Calculated properties

compound  space group  case  functional  remark  result  expt.
strontium pernitride (SrN2)  C2/c, no. 15  -  r2SCAN meta-GGA  -  G 38.0 GPa; Young's modulus of elasticity 95.9 GPa; Poisson's coefficient ν 0.26; crystallographic density Dx 4.16 g cm⁻³; inverse volume compressibility 66.9 GPa; Ranganathan–Ostoja-Starzewski anisotropy index 1.6  SrN2 (I4/mmm): bulk modulus = 78 GPa (298 K, synchrotron powder XRD in a diamond-anvil cell)
sodium lanthanum europium hydride (NaLaEuH6)  P3, no. 143  -  r2SCAN shifted to the HSE06 gap  -  theoretical absorption edge offset above Eg 0.02 eV; direct optical absorption onset E_onset at 10 μm⁻¹ 1.95 eV; linear absorption coefficient (direct transitions, 589 nm) 13 per μm; ideal solar cell efficiency for a 0.5 μm thick absorber with direct absorption only 26.9 %  -
Tl3OsBr2Cl6  C2/m, no. 12  -  r2SCAN+rVV10  -  effective mass of electrons 3.90 m_0  -
La5Mg4Zn4  I4/m  -  r2SCAN meta-GGA  -  ρ × λ (worst axis) 30.0 ×10⁻¹⁶ Ω m²  -
Co-Pt-Cu compound CoPt12Cu3  P4/mmm, no. 123  -  r2SCAN meta-GGA  -  G 83.9 GPa; Young's modulus of elasticity 226 GPa; Poisson's coefficient ν 0.35; crystallographic density Dx 18.6 g cm⁻³; inverse volume compressibility 245 GPa; Ranganathan–Ostoja-Starzewski anisotropy index 0.36  -
Mg-Au-Zn compound Mg3Au3Zn2  Immm, no. 71  -  r2SCAN meta-GGA  -  plasma frequency ωp 7.79 eV; Fermi velocity vF (rms) 11.9 ×10⁵ m/s; ρλ 10.2 ×10⁻¹⁶ Ω m²; plasma frequency along the direction where it is lowest 7.64 eV; ωp,max 8.04 eV; resistivity–mean free path product along the best axis 9.70 ×10⁻¹⁶ Ω m²  -
ordered In0.25Sc0.125Al0.625N  Cm, no. 8  -  DFT (PBEsol)  doubtful  mh* (harmonic average over directions) 1.272 m_0  -
ordered Mg0.5Zn0.5Te  I-42d, no. 122  Vac_Zn  r2SCAN+rVV10 with HSE06 band edges  further charges may be stable  (−/2−) level relative to the valence band maximum 1.14 eV; (−/2−) level's depth below the conduction band minimum 1.65 eV  -
Cu3PSe2S2  Pmn21  Si on P's site  a hydrogen-like model (on r2SCAN's band mass)  a hydrogen-like estimate  acceptor charge transition level referenced to the VBM 0.06 eV; depth of the defect's deepest level from the nearer band edge 0.06 eV  -
Ti-Pt-Zn compound TiPt2Zn2  C2/m, no. 12  -  r2SCAN meta-GGA  -  N(EF) with SOC 0.46 per eV per atom; cohesive energy per atom with spin-orbit coupling (SOC) 4.24 eV atom⁻¹  -
Ba2SiTe2S2  P21/m, no. 11  -  HSE06 hybrid DFT  -  theoretical Eg (direct) 2.14 eV; theoretical band gap including spin-orbit coupling 2.06 eV  -
bismuth tantalum oxide (Bi3TaO7)  C2221, no. 20  (1 1 0)-oriented surface  r2SCAN meta-GGA  -  surface ionisation energy 4.43 eV  -
ScHSe  P-6m2, no. 187  -  r2SCAN+rVV10  -  B0 101 GPa  -
Ca3Ni4Si4N3  I4/mmm  -  r2SCAN meta-GGA  -  elastic constant C11 165 GPa; elastic constant C12 107 GPa; elastic constant C13 96.2 GPa; elastic constant C33 289 GPa; elastic constant C44 69.9 GPa; elastic constant C66 83.2 GPa  -
Zr-Ni-Al compound Zr2NiAl3  R-3m, no. 166  (10-11)-oriented surface, NiAl2-terminated, with Zr beneath and, on the other side, Zr-terminated, with Al beneath  r2SCAN meta-GGA  -  γ_avg 1.88 J m⁻²; mean direction-averaged surface stress (tensile positive) 1.5 N/m  -
cesium thulium tin chloride (CsTmSnCl6)  P312, no. 149  -  r2SCAN+rVV10  4f levels left out  energy above the ground-state hull 55 meV atom⁻¹; crystallographic density Dx 3.26 g cm⁻³; formation enthalpy with spin-orbit coupling -2.119 eV atom⁻¹  -
SrTiO3 (100) [Pm-3m] covered by Ru (10-10) [P63/mmc]  -  -  r2SCAN+rVV10  -  shortest distance across the interface 2.05 Å; interface dipole 0.332 eV  -
GeB2ZrS3O3  P1  -  DFT (PBEsol)  -  total (electronic + ionic) dielectric constant 11.3  -
rock-salt stannous telluride  -  -  rev-vdW-DF2  -  B0 42 GPa  bulk modulus = 43.3 GPa (cubic, single crystal, 250 K, from single-crystal elastic constants)
titanium oxide (Ti6O)  P-31m, no. 162  +2% uniaxial deformation along [11-20]  GFN1-xTB (tight binding)  -  lowest zone-centre optic mode frequency (negative when imaginary) 158.0 cm⁻¹  -
CaTiSi2O7  C2, no. 5  negative charge carriers (e⁻)  HSE06 + spin-orbit coupling  The electrons are so heavy that they may hop rather than move in bands, which the calculation assumes  S at carrier concentration 1e+18 cm⁻³ and T = 900 K -903 uV/K; S at carrier concentration 1e+19 cm⁻³ and T = 900 K -704 uV/K; S at carrier concentration 1e+20 cm⁻³ and T = 900 K -506 uV/K; S at carrier concentration 1e+21 cm⁻³ and T = 900 K -310 uV/K  -
ordered Mg0.125Zn0.875Se  F-43m, no. 216  -  r2SCAN meta-GGA  signs depend on the cell's orientation  nonlinear optical coefficient d14 19.7 pm/V  -
Cu-Ti-Sn compound Cu2TiSn  P4/mmm, no. 123  -  r2SCAN meta-GGA  -  average Bader charge of Cu -0.45 e; average Bader charge of Ti 1.28 e; average Bader charge of Sn -0.39 e  -
Y-Pt-Bi compound Y2Pt2Bi  P4/mbm, no. 127  (1 0 0)-oriented surface, 7.9 Å slab  r2SCAN+SOC  -  theoretical energy band gap 0.00 eV  -
RuIrZnSn  F-43m  -  r2SCAN meta-GGA  -  ΔHf -0.19 eV atom⁻¹  -
silver gold silicide (AgAu5Si)  P4/mmm, no. 123  -  r2SCAN meta-GGA  -  ratio of absorption cross-section to particle volume for a small sphere suspended in water at wavelengths of 400 to 700 nm 27 μm²/μm³; ratio of absorption cross-section to particle volume for a small sphere suspended in water at wavelengths of 700 to 1350 nm 2.4 μm²/μm³  -
rubidium platinum hydride (Rb2PtH4)  I4/mmm, no. 139  -  HSE06+BSE  -  energy of the lowest optically active exciton 2.308 eV  -
calcium manganese bromide (CaMn5Br12)  C2/m, no. 12  -  r2SCAN+U+rVV10  -  Js 0.12 T  -
yttrium magnesium titanium sulfide (YMgTiS4)  Imma, no. 74  -  r2SCAN meta-GGA  -  effective mass of electrons 0.79 m_0  -
bartelkeite (PbFeGe3O7(OH)2·H2O)  -  -  r2SCAN+U shifted to the HSE06 gap  -  long-wavelength index of refraction 1.88; ε∞ 3.53; 589 nm refractive index 1.92; double refraction at long wavelengths 0.027; Δn(589 nm) 0.034; Abbe coefficient 32  -
BaIn2Te4  P4/nbm  -  r2SCAN+rVV10  -  G 14.1 GPa; Young's modulus of elasticity 35.5 GPa; Poisson's coefficient ν 0.26; crystallographic density Dx 5.56 g cm⁻³; inverse volume compressibility 23.8 GPa; Ranganathan–Ostoja-Starzewski anisotropy index 0.22  -
KLaGeS4  P21, no. 4  -  r2SCAN+rVV10 and r2SCAN  -  elastic constant C44 9.8 GPa; elastic constant C55 15.4 GPa; elastic constant C66 14.0 GPa; elastic constant C15 -9.8 GPa; elastic constant C25 1.0 GPa; elastic constant C35 0.3 GPa  -